DFT results

Crystal & Space group & Theory & Volume [Å3/atom] & measured \\
\hline
CoLi$_{2}$GeO$_{4}$ & Pc, monoclinic & r2SCAN+U & 10.9 & - \\
InZn$_{3}$Sb$_{3}$ & R-3, rhombohedral & r2SCAN+rVV10 & 25.1 & - \\
Cu$_{2}$BaO$_{3}$ & Cmmm, orthorhombic & vdW-DF3-opt2 & 15.0 & - \\
Sr6AgN & C2/m & r2SCAN+rVV10 & 39.3 & - \\
CaH2 & Fm-3m & r2SCAN & 13.2 & CaH2 (Pnma): volume = 11.98 Å³/atom (diffraction) \\
V$_{2}$Sr$_{2}$O$_{7}$ & Cmcm, orthorhombic & PBEsol & 11.8 & V2Sr2O7 (P41): volume = 14.50 Å³/atom (diffraction) \\
La$_{2}$NaC$_{3}$O$_{9}$F & P-6m2, hexagonal & LDA & 11.6 & - \\
Ag26MgF27 & Fm-3m & r2SCAN & 14.7 & - \\
AlZn$_{2}$Ca$_{8}$ & Immm, orthorhombic & r2SCAN & 31.6 & - \\
KRbCsSb & P-3m1, trigonal & r2SCAN+rVV10 & 47.4 & - \\
KRbCs$_{2}$Cl$_{2}$F$_{2}$ & P2/m, monoclinic & r2SCAN & 32.6 & - \\
HfCo2Ga & Fm-3m & r2SCAN & 13.4 & - \\